Computed values

With HSE06, we obtain for GeSe (Pmn21) a theoretical Eg^dir of 0.89 eV and a theoretical energy gap including spin-orbit interaction of 0.78 eV. In experiments on GeSe (Pnma), the smallest direct gap is 1.15 eV (single crystal, room-temperature absorption) and the band gap is 1.0 eV (single crystal, optical absorption). Calculations on Sr3BiP (P21/c) with r2SCAN+rVV10 yield an electron effective mass at 8° from [101] of 0.17 m₀, an electron effective mass at 6° from [10−1] of 0.19 m₀ and a conduction-band effective mass along b of 0.26 m₀. With PET-OMat-S+D3(BJ) (machine-learned potential), we obtain for monoclinic Cl6InTl (C2) (-3.6% equibiaxial strain in (001)) an elastic strain energy of 11.69 meV/atom and a direction-averaged in-plane stress σip (positive for tension) of -1.983 GPa. Calculations on tetragonal ordered BeSn0.5Ge0.5P2 (I-4) with r2SCAN+rVV10 yield a magnetic moment of 0.00 μ_B/atom.